{"compound": "barium magnesium iron hydride BaMg2FeH8", "space_group": "P-3m1, No. 164", "method": "r2SCAN meta-GGA", "electronic permittivity": 4.20, "ionic permittivity": 7.76, "refractive index": 2.05, "birefringence": 0.028, "reflectance below the gap": 0.118, "electronic polarisability [Å³ per formula unit]": 15.1}
{"compound": "alpha-copper(II) orthovanadate", "method": "r²SCAN and HSE06", "electronic permittivity": 4.37, "ionic permittivity": 4.56, "refractive index": 2.09, "birefringence": 0.257, "reflectance below the gap": 0.124, "electronic polarisability [Å³ per formula unit]": 19.6}
{"compound": "albite NaAlSi3O8", "method": "r2SCAN meta-GGA", "electronic permittivity": 2.35, "ionic permittivity": 3.32, "refractive index": 1.53, "birefringence": 0.011, "reflectance below the gap": 0.044, "electronic polarisability [Å³ per formula unit]": 12.3, "experiment": "refractive index 1.529 (albite, average), size of the birefringence 0.008 (albite, single crystal, at 589 nm, maximum birefringence)"}
{"compound": "BaAuSeF", "space_group": "Cmme, No. 67", "method": "r2SCAN meta-GGA", "electronic permittivity": 5.29, "ionic permittivity": 5.70, "refractive index": 2.30, "birefringence": 0.419, "reflectance below the gap": 0.155, "electronic polarisability [Å³ per formula unit]": 13.3}
{"compound": "ilmenite-type lithium metatantalate", "method": "r2SCAN meta-GGA", "electronic permittivity": 3.88, "ionic permittivity": 15.4, "refractive index": 1.97, "birefringence": 0.324, "reflectance below the gap": 0.107, "electronic polarisability [Å³ per formula unit]": 6.53, "experiment": "LiTaO3 (R3c): electronic permittivity 4.53 (single crystal, along c, 300 K, infrared reflectivity fit), refractive index 2.18, size of the birefringence 0.006 (single crystal, at 589 nm)"}
{"compound": "SrMn2F6", "space_group": "P-31m", "method": "r²SCAN+U and HSE06", "electronic permittivity": 2.10, "ionic permittivity": 5.32, "refractive index": 1.45, "birefringence": 0.029, "reflectance below the gap": 0.034, "electronic polarisability [Å³ per formula unit]": 8.82}
{"compound": "Co3(C4O4)2(OH)2", "space_group": "C2/m, No. 12", "method": "r²SCAN and HSE06", "remark": "has imaginary modes", "electronic permittivity": 2.78, "refractive index": 1.67, "birefringence": 0.143, "reflectance below the gap": 0.062, "electronic polarisability [Å³ per formula unit]": 29.1, "highest polar longitudinal frequency [cm-1]": 3806}
{"compound": "TlSr2YCu2O7", "space_group": "P4/mmm", "method": "r²SCAN and PBEsol+U", "remark": "has imaginary modes", "electronic permittivity": 6.82, "refractive index": 2.61, "birefringence": 0.300, "reflectance below the gap": 0.199, "electronic polarisability [Å³ per formula unit]": 27.2, "highest polar longitudinal frequency [cm-1]": 686}
{"compound": "Cu2SO4", "space_group": "C2/c", "method": "HSE06 hybrid DFT", "electronic permittivity": 2.95, "refractive index": 1.72, "birefringence": 0.063, "reflectance below the gap": 0.070, "electronic polarisability [Å³ per formula unit]": 8.53}
{"compound": "barium palladium tin oxide Ba3PdSn2O9", "space_group": "P-3m1, No. 164", "method": "r2SCAN meta-GGA", "electronic permittivity": 6.94, "ionic permittivity": 13.6, "refractive index": 2.63, "birefringence": 0.003, "reflectance below the gap": 0.202, "electronic polarisability [Å³ per formula unit]": 32.7}
{"compound": "Gd3Ga5O12", "space_group": "Ia-3d", "method": "HSE06 hybrid DFT", "electronic permittivity": 3.75, "refractive index": 1.94, "birefringence": 0.000, "reflectance below the gap": 0.102, "electronic polarisability [Å³ per formula unit]": 27.0, "experiment": "refractive index 1.97 (at 589 nm, gemmological index)"}
{"compound": "ErBi2O4Br", "space_group": "P4/mmm", "method": "r2SCAN meta-GGA", "electronic permittivity": 5.34, "ionic permittivity": 17.7, "refractive index": 2.31, "birefringence": 0.154, "reflectance below the gap": 0.157, "electronic polarisability [Å³ per formula unit]": 19.4}
{"compound": "Ga7BN8", "space_group": "Cm, No. 8", "method": "HSE06 hybrid DFT", "electronic permittivity": 5.17, "refractive index": 2.27, "birefringence": 0.030, "reflectance below the gap": 0.151, "electronic polarisability [Å³ per formula unit]": 23.5}
{"compound": "KNiPS4", "space_group": "P42/mnm, No. 136", "method": "r²SCAN and r²SCAN+rVV10", "electronic permittivity": 4.20, "ionic permittivity": 1.52, "refractive index": 2.05, "birefringence": 0.334, "reflectance below the gap": 0.119, "electronic polarisability [Å³ per formula unit]": 22.1}
{"compound": "wurtzite ZnSe", "space_group": "P63mc", "method": "HSE06 hybrid DFT", "electronic permittivity": 5.95, "refractive index": 2.44, "birefringence": 0.025, "reflectance below the gap": 0.175, "electronic polarisability [Å³ per formula unit]": 6.77, "experiment": "ZnSe (F-43m): electronic permittivity 5.7, refractive index 2.44 (at 2000 nm, 298 K)"}
{"compound": "Ca2Mg2As2O", "space_group": "I4/mmm, No. 139", "method": "r2SCAN meta-GGA", "electronic permittivity": 7.52, "ionic permittivity": 10.7, "refractive index": 2.74, "birefringence": 0.083, "reflectance below the gap": 0.217, "electronic polarisability [Å³ per formula unit]": 21.7}
{"compound": "LiP", "space_group": "P21/c", "method": "HSE06 hybrid DFT", "electronic permittivity": 8.72, "refractive index": 2.95, "birefringence": 0.260, "reflectance below the gap": 0.244, "electronic polarisability [Å³ per formula unit]": 5.38}
{"compound": "Ba6Mg11F34", "space_group": "P-1", "method": "r2SCAN meta-GGA", "electronic permittivity": 2.18, "ionic permittivity": 6.45, "refractive index": 1.48, "birefringence": 0.011, "reflectance below the gap": 0.037, "electronic polarisability [Å³ per formula unit]": 45.2}
{"compound": "cesium titanium chloride CsTi2Cl7", "space_group": "P2/c, No. 13", "method": "r²SCAN+U+rVV10 and HSE06", "electronic permittivity": 3.24, "ionic permittivity": 3.13, "refractive index": 1.80, "birefringence": 0.074, "reflectance below the gap": 0.082, "electronic polarisability [Å³ per formula unit]": 26.4}
{"compound": "GdVO4", "space_group": "I41/a", "method": "HSE06 hybrid DFT", "electronic permittivity": 4.40, "refractive index": 2.10, "birefringence": 0.081, "reflectance below the gap": 0.126, "electronic polarisability [Å³ per formula unit]": 9.27}
{"compound": "Cu2RuO5", "space_group": "P4mm", "method": "HSE06 hybrid DFT", "electronic permittivity": 3.26, "refractive index": 1.81, "birefringence": 0.327, "reflectance below the gap": 0.082, "electronic polarisability [Å³ per formula unit]": 14.4}
{"compound": "Sc2GeSe4", "space_group": "Fd-3m", "method": "HSE06 hybrid DFT", "electronic permittivity": 11.1, "refractive index": 3.33, "birefringence": 0.000, "reflectance below the gap": 0.289, "electronic polarisability [Å³ per formula unit]": 32.8}
{"compound": "PbSeO3", "space_group": "P21/m", "method": "r2SCAN meta-GGA", "electronic permittivity": 4.34, "ionic permittivity": 25.8, "refractive index": 2.08, "birefringence": 0.128, "reflectance below the gap": 0.123, "electronic polarisability [Å³ per formula unit]": 10.0, "experiment": "refractive index 2.14 (mineral optics)"}
{"compound": "wolframite-type manganese(II) molybdate", "method": "r²SCAN+U and HSE06", "electronic permittivity": 5.53, "ionic permittivity": 11.2, "refractive index": 2.35, "birefringence": 0.223, "reflectance below the gap": 0.162, "electronic polarisability [Å³ per formula unit]": 9.85, "experiment": "MnMoO4 (C2/m): refractive index 2.11 (mean index, strongly birefringent)"}